First-principles data

1. orthorhombic Y2ScInN4 (space group Cmmm): SevenNet-l3i5 (machine-learned potential) volume 13.7 Å³ per atom
2. monoclinic Ag3AlGa2O6 (space group C2/m): DFT-PBEsol volume 10.9 Å³ per atom
3. triclinic Mg2In3Sn2 (space group P-1): DFT-r2SCAN volume 24.8 Å³ per atom
4. cubic Be3Mn4Si3O12Se (space group P-43n): r²SCAN+U volume 12.7 Å³ per atom
5. monoclinic In3GaAsSb3 (space group Pm): PET-MAD-S 1.6 (machine-learned potential) volume 31.6 Å³ per atom
6. guanajuatite (Bi2Se3): MACE-MPA-0 (machine-learned potential) volume 30.1 Å³ per atom; vs experiment: volume = 28.11 Å³/atom (diffraction)
7. Y3AuAl3 (space group Cmcm): DFT-r2SCAN volume 23.1 Å³ per atom
8. NbIrZn (space group P-6m2): HISS volume 15.0 Å³ per atom
9. monoclinic Ti2PtSe6 (space group C2/m), at 3 GPa: HSE06+D3(BJ) volume 19.6 Å³ per atom
10. tetragonal Be5Se2Te3 (space group I-4m2): DFT (LDA) volume 19.4 Å³ per atom
11. triclinic Sr13Pt2 (space group P-1): DFT-r2SCAN volume 49.6 Å³ per atom
12. δ-Sb2Te, -1.6% uniaxial strain along [1-100]: rVV10 volume 33.5 Å³ per atom
13. monoclinic V2Pd8Al (space group C2/m): DFT-r2SCAN volume 14.6 Å³ per atom
14. tetragonal Ag2CuNbTe4 (space group P-42m): DFT-PBEsol volume 28.9 Å³ per atom
15. SnBr2 (space group Pnma): rev-vdW-DF2 volume 31.0 Å³ per atom
16. Ga4NP2Bi (space group Pmm2): DFT-HSE06 volume 20.2 Å³ per atom